DFT results

- TiNbSe4 (P2/m): r²SCAN+rVV10 density of states at the Fermi level 0.42 per eV per atom
- ZnCu2La6 (Immm): DFT (r2SCAN) lanthanum 5d density of states at the Fermi energy per eV per lanthanum atom 1.27, lanthanum 4f density of states at the Fermi energy per eV per lanthanum atom 0.13, copper 3d density of states at the Fermi energy per eV per copper atom 0.099, zinc 3d density of states at the Fermi energy per eV per zinc atom 0.017
- silicon(IV) oxide (SiO2) (P212121), -1% biaxial strain in the (001) plane: non-SCC DFTB (tight binding) strain energy per atom 0.356 meV/atom, ⟨σ_∥⟩ (tension positive) -0.429 GPa
- BTaO4 (F-43m): DFT (r2SCAN) formation enthalpy -2.73 eV/atom
- MnCoScGe2 (F222): DFT-PBEsol calculated band gap 0.00 eV
- Ba3NF3 (P21/m): DFT (r2SCAN) elastic constant C46 0.6 GPa
- wurtzite-derived orthorhombic zinc tin nitride (Pna21): r²SCAN+rVV10 magnetic moment 0.00 μB/atom
- LiH4PCO3 (P21/c), +2.4% uniaxial strain along [010], other dimensions held: r²SCAN+D3(BJ) average distance from each atom to its closest neighbor 1.279 Å, minimum distance from H to its nearest neighbors 0.993 Å, maximum distance from H to its first-shell neighbors 1.090 Å
- Ti2Ni2Cu2InAl (P-4m2): DFT (r2SCAN) atomic volume 13.6 Å³/atom
- AuRhMg2 (P4/mmm): DFT (r2SCAN) ε_1 at 633 nm -16, Im(ε) at 633 nm 15
- KAgZrSe3 (P21/m): r²SCAN+rVV10 valence-band separation E_v1 − E_v2 0.33 eV
- In2Au2Mg (Pmmn): DFT (r2SCAN) (remark: metallic, and in good metals electrons carry most of the heat) B/G 2.91, speed of sound (longitudinal) 3.40 km/s, speed of sound (transverse waves) 1.65 km/s, average speed of sound 1.86 km/s, Debye temperature θ_D 200 K, lower limit of lattice thermal conductivity 0.49 W/m-K
- OsK2I2Cl4 (C2/m): r²SCAN+rVV10 formation enthalpy -1.20 eV/atom
- CuCaP (P63/mmc): DFT (r2SCAN) α_V/3 at room temperature 13.3 ppm/°C, mean CLTE, 300 K to 1000 K 14.1 ppm/°C, α_L (full QHA, 300 K) 14.1 ppm/°C, Gruneisen constant at room temperature 1.44, thermal pressure coefficient γ_V at room temperature 3.0 MPa/K, ΔV_ZP/V_static 0.62 % of volume
- Sc2Ba2Sb2As (I4/mmm): r²SCAN+rVV10 formation enthalpy -1.23 eV/atom
- a-ZrO (atomic ratio Zr:O = 33.3:66.7), Te at the Zr position (TeZr), mean over sites: DFT (r2SCAN) (remark: the same calculation in HSE06 failed its lab check; a learned potential made the glass) transition level ε(+2/+1) measured from the VBM 1.81 eV, transition level ε(+1/0) measured from the VBM 1.00 eV, transition level ε(0/-1) measured from the VBM 3.57 eV, transition level ε(+2/0) measured from the VBM 1.41 eV
- Li2AgF6 (P42/mnm): hybrid DFT (HSE06) magnitude of the largest Ag magnetic moment within atomic spheres 0.40 μB, magnitude of the largest F magnetic moment within atomic spheres 0.21 μB
- SnRh4Sr2Sb3 (P-4m2): DFT (r2SCAN) magnetic polarization J 0.030 T, spin polarization ratio at the Fermi level 6 %
- AlSr3HO4 (I4/mcm), holes: r²SCAN+SOC (PF/τ)_max (300 K) 20 ×10¹⁰ W/(m K² s), (PF/τ)_max (600 K) 35 ×10¹⁰ W/(m K² s), (PF/τ)_max (900 K) 39 ×10¹⁰ W/(m K² s)
- rhombohedral barium titanium oxide: DFT (r2SCAN) bandgap pressure coefficient α_P -53.5 meV/GPa, calculated V(dE_g/dV) 6.12 eV, calculated hydrostatic deformation potential of the lowest direct gap (dE/d ln V) 9.13 eV, B 114 GPa; vs expt.: bulk modulus = 124 GPa (rhombohedral perovskite, 175 K, high-pressure neutron powder diffraction)
- MgCuAgAu (F-43m): DFT (r2SCAN) absorption cross section per unit volume of a small sphere in water from 400 to 700 nm 28 μm²/μm³, absorption cross section per unit volume of a small sphere in water from 700 to 1350 nm 0.72 μm²/μm³
- dialuminum triselenide (Al2Se3) (Cmc21): r²SCAN+rVV10 atomic volume 22.9 Å³/atom; vs expt.: Al2Se3 (Cc): volume = 24.63 Å³/atom (diffraction)
- alpha-trilithium nitride, -2% biaxial strain in the (0001) plane: AM05 atomic volume 10.6 Å³/atom; vs expt.: unstrained Li3N (P6/mmm): volume = 11.36 Å³/atom (diffraction)
- ordered SnTe0.5Se0.5 (R3m): r²SCAN+rVV10 ε_2 at 0.5 eV excluding the intraband (Drude) term 0.00, ε_2 at 0.75 eV excluding the intraband (Drude) term 0.08, ε_2 at 1 eV excluding the intraband (Drude) term 8.1, ε_2 at 1.25 eV excluding the intraband (Drude) term 14, ε_2 at 1.5 eV excluding the intraband (Drude) term 12, ε_2 at 2 eV excluding the intraband (Drude) term 19
- I4/m Ti5Se4 (100)/Fm-3m Cu (110) interface, fit 3: r²SCAN+rVV10 interfacial work of separation 1.12 J m⁻², shortest distance across the interface 2.25 Å, work function of Ti5Se4 minus that of Cu -0.973 eV
- SnCrSbO6 (P-31c): r²SCAN+U B_0 210 GPa
- RuNiCu (P4mm): DFT (r2SCAN) formation enthalpy 0.23 eV/atom
- AlMn3Te6 (Pm): r²SCAN+rVV10 (remark: without LO-TO splitting) highest Γ-point phonon frequency 334 cm-1
- La4GeAs2Se (P2/m): r²SCAN+rVV10 ρ × λ (worst axis) 133 ×10⁻¹⁶ Ω m²
- PtIrFe2 (P4/mmm): DFT (r2SCAN) maximum integrated spin magnetization within an atomic sphere 3.27 μB; vs expt.: FePt0.5Ir0.5 (alloy): ordered moment = 3 μB (powder, for Fe, neutron diffraction)
- BaCd2AsP (P3m1): r²SCAN+rVV10 5p-projected electron count per Ba site in the occupied bands 6.0, DOS-weighted average of E − E_VBM over occupied Ba 5p states -13.29 eV, 4d-projected electron count per Cd site in the occupied bands 10, DOS-weighted average of E − E_VBM over occupied Cd 4d states -8.70 eV, 4s-projected electron count per As site in the occupied bands 1.8, DOS-weighted average of E − E_VBM over occupied As 4s states -10.30 eV
- TcSnF6 (R-3): hybrid DFT (HSE06) calculated band gap 3.74 eV